Simulation summary

r2SCAN+rVV10 with HSE06 band edges predicts that the cubic BP (110)/orthorhombic RuP2 (010) heterojunction has a valence offset (film less substrate) of 0.32 eV and a conduction offset (film less substrate) of 1.22 eV.

r2SCAN meta-GGA gives Ca3NiSn3 (C2/m) a plasma frequency of 2.83 eV, a rms Fermi velocity of 4.67 ×10⁵ m/s, a resistivity times mean free path of 30.7 ×10⁻¹⁶ Ω m², a lowest plasma frequency of 1.99 eV, a highest plasma frequency of 3.92 eV and a resistivity times mean free path along best axis of 16.6 ×10⁻¹⁶ Ω m².

HSE06 hybrid DFT predicts that RhPtCu2Al2 (Fmm2) has a density of states within about 0.2 eV of the Fermi level of 0.343 states/eV per atom.

HSE12s+SOC gives Pb4Zn2S3Se3 (C2/m) (remark: doubtful: the gap is so narrow that the bands may be crossed or inverted) a calculated smallest direct gap of 0.971 eV.

r2SCAN+D3(BJ)+SOC gives Mo2Si3C5 (R3m) a density of states within about 0.2 eV of the Fermi level of 0.306 states/eV per atom.

B3PW91 gives MgHg3S2Te2 (R3m) (-1% biaxial strain in the (0001) plane) a calculated smallest direct gap of 0.186 eV.

r2SCAN meta-GGA predicts that Ba4Cu2O7 (P21/c) has a highest polar longitudinal frequency of 611 cm-1.

r2SCAN meta-GGA predicts that post-perovskite NaIrO3(011) has a work function of 5.52 eV.

r2SCAN meta-GGA predicts that YbHgF4 (P4/mmm) has a sizes of spin moments (with spin-orbit coupling, Yb) of 0.61 μB and a net spin moment (with spin-orbit coupling) of 0.63 μB per formula unit.

r2SCAN+rVV10 gives C5H6N4O5 (P21/c) a nearest neighbours (H–N) of 1.04 Å, a nearest neighbours (C–H) of 1.08 Å, a nearest neighbours (O–N) of 1.22 Å and a nearest neighbours (C–N) of 1.34 Å.

r2SCAN+rVV10 predicts that perovskite Ti3AlC (100)/Heusler Co2MnSn (100) has a work of separation of 5.98 J/m², a shortest distance across of 2.46 Å and a contact potential of -0.585 eV.

r2SCAN+rVV10 predicts that TiTaBi (P4/nmm) has a nearest neighbours (Ti–Ta) of 2.82 Å and a nearest neighbours (Ti–Bi) of 3.00 Å.

r2SCAN meta-GGA predicts that Co3CuN(110) (Pm-3m) (top layer a half-occupied layer of Co, then CoCuN) has a moment within spheres of topmost atoms (Co) of 1.87 μB.

r2SCAN meta-GGA gives Ti5Sn3P (P63/mcm) a field gradient Vzz (Sn) of -14.2 ×10²¹ V/m², a field gradient's asymmetry (Sn) of 0.75, a field gradient Vzz (P) of 4.41 ×10²¹ V/m² and a field gradient's asymmetry (P) of 0.00.

r2SCAN+rVV10 gives TeS2 (tellurium disulfide) (Ama2) a density of 3.58 g/cm³, an energy above competing phases of 74 meV/atom and a cohesive energy of 2.81 eV/atom.

PBEsol+DMFT predicts that TaNb6MoC4 (P3m1) has a largest lasting moment of a d shell in the paramagnet of 0.104 μB and a largest instantaneous moment of a d shell of 1.746 μB.

r2SCAN meta-GGA gives GdNiGa3Ge(116) (I4/mmm) a surface energy of 0.87 J/m².

HSE06 hybrid DFT gives ordered ZrSe0.25S0.75 (I4mm) a calculated band gap of 0.00 eV.

r2SCAN+rVV10 gives ordered Hg0.25Cd0.75Te (P-43m) a volume of 34.6 Å³ per atom.

PET-MAD-S 1.6 (machine-learned potential) predicts that a neutral Sb vacancy (4-fold site) in La2Pd4AuSb3 (P-4m2) (30-atom cell, from the pure elements) has a defect formation energy of 1.99 eV.

optB86b-vdW predicts that Ta2AlC MAX phase (P63/mmc) has a density of states within about 0.4 eV of the Fermi level of 0.315 states/eV per atom.

r2SCAN+rVV10 gives Na3BaSr2Sb3 (Amm2) (at 300 K) a lattice thermal conductivity (a) of 2.7 W/(m K), a lattice thermal conductivity (b) of 2.0 W/(m K) and a lattice thermal conductivity (c) of 2.0 W/(m K).

r2SCAN meta-GGA predicts that BaIn2Ga2 (I4/mmm) has an absorption of a small sphere in water (400 to 700 nm) of 11 μm²/μm³ and an absorption of a small sphere in water (700 to 1350 nm) of 4.9 μm²/μm³.

evGW0@r2SCAN predicts that BN (boron nitride) (Fmm2) has a calculated smallest direct gap of 6.689 eV. Measurements on BN (hexagonal (h-BN), P63/mmc) find a smallest direct gap of 6.4 eV (film, 300 K, photocurrent spectroscopy).